Calculated properties

| Crystal | Symmetry | Case | measured | Theory | Result |
|---|---|---|---|---|---|
| HgCl | No. 139 | - | a = 4.47, c = 10.91 Å (D3_1 type) | r2SCAN+rVV10 | lattice parameter a 4.411 Å; c-axis length 11.014 Å |
| PtTaSe4 | No. 164 | P-3m1 order with 0% unlike pairs | - | r2SCAN+D3(BJ) | lattice parameter a 3.602 Å; c-axis length 11.87 Å; crystallographic density Dx 8.616 g/cm³; ⟨dNN⟩ 2.552 Å |
| orthorhombic CoMnGe | - | - | a = 5.919, b = 3.813, c = 7.062 Å (1.2 K, neutron powder diffraction, on the paper's own axes) | DFT (PBEsol) | lattice parameter a 5.696 Å; b-axis lattice constant 3.726 Å; c-axis length 6.987 Å; crystallographic density Dx 8.355 g/cm³; ⟨dNN⟩ 2.374 Å; minimum first-shell distance around Co 2.299 Å |
| ZnCaOS | No. 186 | - | a = 3.757 Å (hexagonal) | BLYP | lattice parameter a 3.817 Å; c-axis length 11.711 Å |
| NiB | No. 63 | - | a = 2.93 Å (oC8, on the paper's own axes) | vdW-DF2 | lattice parameter a 3.083 Å; b-axis lattice constant 7.430 Å; c-axis length 3.006 Å |
| VOF2 | Pnn2 | Mn substituting for V, 1 in 8 | - | DFT (r2SCAN) | lattice parameter a 5.278 Å; b-axis lattice constant 7.368 Å; c-axis length 5.055 Å; mean separation between the doped site and its nearest neighbour (NN) 1.867 Å; change in average atomic volume -4.600 % |
| PdSc2Mg2 | No. 139 | - | - | DFT (r2SCAN) | lattice parameter a 3.301 Å; c-axis length 19.41 Å |
| NbTa4C4 | No. 87 | - | - | DFT (r2SCAN) | lattice parameter a 7.000 Å; c-axis length 4.481 Å; crystallographic density Dx 13.08 g/cm³; ⟨dNN⟩ 2.140 Å |
| PdHfSb | No. 189 | +1% biaxial strain in the (0001) plane | - | DFT (r2SCAN) | lattice parameter a 7.050 Å; c-axis length 4.095 Å; crystallographic density Dx 11.50 g/cm³; ⟨dNN⟩ 2.735 Å; minimum first-shell distance around Sb 2.638 Å; maximum first-shell Sb–neighbour separation r_max 2.956 Å |
| Ga7P2As5 | No. 119 | Te substitutional on As (TeAs) (site 3 of 3), 1 in 10 | - | DFT (r2SCAN) | lattice parameter a 3.997 Å; c-axis length 39.61 Å; avg. dopant–NN distance (4 neighbors) 2.685 Å; change in average atomic volume 2.736 % |
| SnSr2O4 | No. 64 | Br substitutional on O (BrO) (4-fold site), 1 in 16 | - | DFT (r2SCAN) | lattice parameter a 6.072 Å; b-axis lattice constant 12.28 Å; c-axis length 6.115 Å; avg. dopant–NN distance (2 neighbors) 2.737 Å; change in average atomic volume 9.534 % |
| Au3Pd3Mg | No. 176 | Cd substitutional on Pd (CdPd), 1 in 12 | - | DFT (r2SCAN) | lattice parameter a 7.513 Å; c-axis length 4.719 Å; avg. dopant–NN distance (12 neighbors) 2.881 Å; change in average atomic volume 1.121 % |
| CuC2NH2Br | No. 2 | -2.4% biaxial strain in the (010) plane | CuC2NH2Br (P-1): a = 3.901, b = 6.928, c = 7.731 Å (120 K, X-ray diffraction, on the paper's own axes) | r2SCAN+D3(BJ) | lattice parameter a 3.695 Å; b-axis lattice constant 7.138 Å; c-axis length 7.549 Å; crystallographic density Dx 3.320 g/cm³; ⟨dNN⟩ 1.444 Å; minimum first-shell distance around H 1.082 Å |
| Ag4Sc | No. 87 | Pb substitutional on Ag (PbAg), 4.17% Pb | - | DFT (r2SCAN) | lattice parameter a 6.628 Å; c-axis length 4.119 Å; avg. dopant–NN distance (12 neighbors) 3.018 Å; change in average atomic volume 1.992 % |
| C22H32S4 | P-1 | - | a = 6.477, b = 14.667, c = 6.14 Å (single crystal, 293.2 K, single-crystal X-ray diffraction, on the paper's own axes) | r2SCAN+D3(BJ) | lattice parameter a 6.152 Å; b-axis lattice constant 6.278 Å; c-axis length 14.11 Å; crystallographic density Dx 1.383 g/cm³; ⟨dNN⟩ 1.178 Å |
| Cr3Sr2As2O2 | No. 5 | - | - | DFT (PBEsol) | lattice parameter a 5.598 Å; b-axis lattice constant 5.598 Å; c-axis length 9.611 Å |
| ZrSe3 | No. 11 | -1.5% biaxial strain in the (001) plane | ZrSe3 (monoclinic quasi-1D ZrSe3, P21/m): a = 5.415, b = 3.753 Å (300 K, powder XRD, on the paper's own axes) | r2SCAN+D3(BJ) | lattice parameter a 5.347 Å; b-axis lattice constant 3.703 Å; c-axis length 9.550 Å; crystallographic density Dx 5.812 g/cm³; ⟨dNN⟩ 2.537 Å; minimum first-shell distance around Zr 2.726 Å |
| GaZr4N2S | No. 187 | - | - | DFT (r2SCAN) | lattice parameter a 3.328 Å; c-axis length 12.96 Å |
| L12 AuCu3 | - | - | a = 3.749 Å (AuCu3 I, single crystal, 298 K, X-ray diffraction) | r2SCANh | lattice parameter a 3.736 Å |
| TiNbRu3Ga | Amm2 | +1.5% uniaxial strain along [001] | - | DFT (r2SCAN) | lattice parameter a 3.108 Å; b-axis lattice constant 4.288 Å; c-axis length 13.19 Å; crystallographic density Dx 9.706 g/cm³; ⟨dNN⟩ 2.638 Å; minimum first-shell distance around Nb 2.649 Å |
| Sc4As3Te | No. 194 | P substitutional on As (PAs) (site 1 of 2), 1 in 18 | - | DFT (r2SCAN) | lattice parameter a 3.934 Å; c-axis length 25.77 Å; avg. dopant–NN distance (6 neighbors) 2.678 Å; change in average atomic volume -0.338 % |
| Ga4SnSb2Te | Fmm2 | +2.4% biaxial strain in the (001) plane | - | DFT (r2SCAN) | lattice parameter a 8.936 Å; b-axis lattice constant 26.75 Å; c-axis length 12.13 Å; crystallographic density Dx 5.283 g/cm³; ⟨dNN⟩ 2.664 Å; minimum first-shell distance around Sn 2.621 Å |
| Cu2CdSnS4 | C2 | - | Cu2CdSnS4 (tetragonal, I-42m): density 4.77 g/cm³ (calculated from X-ray cell) | hybrid DFT (HSE06) | lattice parameter a 7.843 Å; b-axis lattice constant 11.21 Å; c-axis length 5.545 Å; crystallographic density Dx 4.687 g/cm³; ⟨dNN⟩ 2.374 Å; mean bond length at the Cd site for 4-fold coordination 2.538 Å |
| Pt9Ca2Sr | No. 12 | Hf substitutional on Ca (HfCa), 1 in 6 | - | DFT (r2SCAN) | lattice parameter a 9.372 Å; b-axis lattice constant 5.409 Å; c-axis length 9.297 Å; avg. dopant–NN distance (16 neighbors) 3.190 Å; change in average atomic volume -0.633 % |
| CrCo2Al | Fm-3m | - | a = 5.7 Å (L21) | DFT (r2SCAN) | lattice parameter a 5.665 Å; crystallographic density Dx 7.190 g/cm³; ⟨dNN⟩ 2.453 Å; minimum first-shell distance around Co 2.453 Å; maximum first-shell Co–neighbour separation r_max 2.453 Å |
| NbCsB2O6 | No. 31 | - | a = 7.527, b = 3.988, c = 9.717 Å (diffraction, on the paper's own axes) | DFT (PBE) | lattice parameter a 7.626 Å; b-axis lattice constant 4.083 Å; c-axis length 9.866 Å |
| alpha-Y | - | - | a = 3.645, c = 5.731 Å (α, hcp, 298 K) | rVV10 | lattice parameter a 3.647 Å; c-axis length 5.675 Å |
| MnRuLaSi2 | No. 119 | - | - | DFT (r2SCAN) | lattice parameter a 4.097 Å; c-axis length 10.57 Å; crystallographic density Dx 6.570 g/cm³; ⟨dNN⟩ 2.580 Å |
| ScInAl2N4 | R3m | +0.5% biaxial strain in the (0001) plane | - | DFT (r2SCAN) | lattice parameter a 3.076 Å; c-axis length 30.01 Å; crystallographic density Dx 5.465 g/cm³; ⟨dNN⟩ 2.144 Å; minimum first-shell distance around Sc 2.198 Å; maximum first-shell Sc–neighbour separation r_max 2.215 Å |
| mohite (SnCu2S3) | - | - | a = 6.65, b = 11.53, c = 6.66 Å (powder, on the paper's own axes) | DFT (PBEsol) | lattice parameter a 6.595 Å; b-axis lattice constant 11.418 Å; c-axis length 6.618 Å; β 109.66 deg |
| ZnTl2F4 | No. 139 | -1% biaxial strain in the (001) plane | unstrained ZnTl2F4 (K2NiF4 type, I4/mmm): a = 4.105, c = 14.1 Å | hybrid DFT (HSE06) | lattice parameter a 4.108 Å; c-axis length 14.41 Å; crystallographic density Dx 7.511 g/cm³; ⟨dNN⟩ 2.285 Å; minimum first-shell distance around Tl 2.907 Å; maximum first-shell Tl–neighbour separation r_max 3.059 Å |
| SrSe2 | No. 15 | - | - | hybrid DFT (HSE06) | lattice parameter a 9.587 Å; b-axis lattice constant 4.756 Å; c-axis length 8.868 Å; crystallographic density Dx 4.615 g/cm³; ⟨dNN⟩ 2.655 Å; angle between the a and c axes of the conventional cell 119.1 deg |